* trigonal Li₂TeCl₆ in P-31m: r²SCAN+rVV10 convex hull distance ΔE_hull 9 meV atom⁻¹, cohesive energy 2.89 eV atom⁻¹, ρ 2.84 g/cm^3, formation energy per atom including spin-orbit coupling -1.375 eV atom⁻¹
* tetragonal La₅Co₂Ga in I4/mcm: r2SCAN incompressibility 42 GPa
* HfNbMo2N4 in P3m1, W substituting for Nb, 1 in 4: HSE06 electronic DOS in a window of about ±0.4 eV centered on the Fermi energy 0.366 states/eV per atom
* hexagonal SrPt₆B₂ in P6/mmm: r2SCAN Sr-site V_zz 8.41 ×10²¹ V/m², asymmetry parameter of the electric field gradient at Sr 0.00, unsigned quadrupole coupling constant (QCC) of Sr 62.0 MHz, Sr NQR frequency ν_NQR (highest line) 10.3 MHz, asymmetry parameter of the electric field gradient at B 0.00
* monoclinic ZrO₂ in P2₁/c, tantalum atom occupying a zirconium lattice site complexed with a carbon atom occupying an oxygen lattice site: PBE0 E(+5/-1) - E_VBM 3.08 eV
* Pm-3n Nb3Au(111) on I41/amd YVO4(100): r²SCAN+rVV10 (remark: this method failed a lab check: work of separation) work of separation W_sep 2.11 J m-2
* tetragonal Ni₉InSi₂ in P4/mmm: r2SCAN magnetic moment 0.11 μB per atom
* monoclinic KFeS₂ in C2/c: r²SCAN shifted to the HSE06 gap computed energy difference ΔE (absorption onset minus band gap) 0.16 eV, energy at which direct absorption first reaches 10 per micrometre 2.98 eV, 589 nm absorption coefficient due to k-conserving transitions 0.00 per μm, maximum theoretical PV efficiency for a 0.5-micrometer-thick absorber (direct absorption only) 9.3 %
* hexagonal NaSnP in P6₃mc: r²SCAN+rVV10 Pugh's ductility index (B/G) 1.56, longitudinal speed of sound 4.18 km s⁻¹, shear sound velocity 2.46 km s⁻¹, average elastic wave velocity v_m 2.72 km s⁻¹, θ_D 277 K, κ_ph,min 0.59 W m⁻¹ K⁻¹
* orthorhombic La₆AgGa₂ in Immm: r2SCAN saturation magnetic polarisation J_s 0.046 T, spin polarization at the Fermi level 20 %
* monoclinic ZrTeO₅ in C2/c: r2SCAN Zr-projected mean phonon frequency 225 1/cm, Te-projected mean phonon frequency 274 1/cm, O-projected mean phonon frequency 456 1/cm
* tetragonal Ni₁₂AlSi₃ in P4/mmm, [001] axis strained by +4.5%, remaining dimensions unchanged: r2SCAN electronic DOS in a window of about ±0.4 eV centered on the Fermi energy 0.785 states/eV per atom, strain-induced change in total energy 20.46 meV atom⁻¹, uniaxial stress σ (positive in tension) 13.40 GPa
* orthorhombic LaHfNO₂ in Imma, at 2.5 GPa: PBEsol computed E_g (direct) 2.240 eV [experiment: LaHfNO2 (Pnma) at ambient pressure: band gap = 3.35 eV]
* trigonal Ba₃In₂MoO₉ in P-3m1: r2SCAN hole–LO-phonon Fröhlich coupling α_h 4.49, E_bind of the hole polaron 292 meV, effective longitudinal optical phonon frequency 61 meV
* tetragonal V₃Fe₂ in P4/mmm: r2SCAN 450 nm reflectance 53 %, 550 nm reflectance 51 %, 633 nm reflectance 54 %, 650 nm reflectance 54 %
* tetragonal Ra₂HfSe₄ in I4/mmm: HSE06 computed band gap E_g 1.29 eV
* rhombohedral Rb₆PuI₈ in R-3: r²SCAN+U convex hull distance ΔE_hull 17 meV atom⁻¹, ρ 4.03 g/cm^3
* tetragonal LiMnVO₄ in P4₁22: r²SCAN+U mean atomic volume 10.5 Å³/atom [experiment: LiMnVO4 (Cmcm): volume = 11.45 Å³/atom (297 K, diffraction)]
* tetragonal Zn₂GeSiN₄ in I-4, silicon-on-germanium antisite defect, in equilibrium with the host's decomposition products: r²SCAN with HSE06 band edges defect formation energy at mid-gap -0.04 eV
* Cs2Se2S in Cmc21: r²SCAN+rVV10 Se-site V_zz 62.7 ×10²¹ V/m², asymmetry parameter of the electric field gradient at Se 0.07, S-site V_zz -27.4 ×10²¹ V/m², asymmetry parameter of the electric field gradient at S 0.46, unsigned quadrupole coupling constant (QCC) of S 46.0 MHz, S NQR frequency ν_NQR (highest line) 23.8 MHz
* V24Si24SbAs22Te in P4mm: r2SCAN formation energy per atom -0.44 eV atom⁻¹
* hexagonal Ta₂Zn₃Ge in P6₃/mmc: r2SCAN ρλ along the worst axis 29.6 ×10⁻¹⁶ Ω m²
* tetragonal OsO₂ in P4₂/mnm: r²SCAN+D3 formation energy per atom -1.05 eV atom⁻¹ [experiment: formation enthalpy = -294.6 kJ/mol, or -1.018 eV/atom (tetragonal, 298 K)]
* chalcopyrite ZnGeAs₂ in I-42d, evaluated at temperature T = 600 K: r2SCAN lattice thermal conductivity along the a axis 8.8 W m⁻¹ K⁻¹, lattice thermal conductivity κ_l in the b direction 8.8 W m⁻¹ K⁻¹, lattice part of the thermal conductivity along c 9.2 W m⁻¹ K⁻¹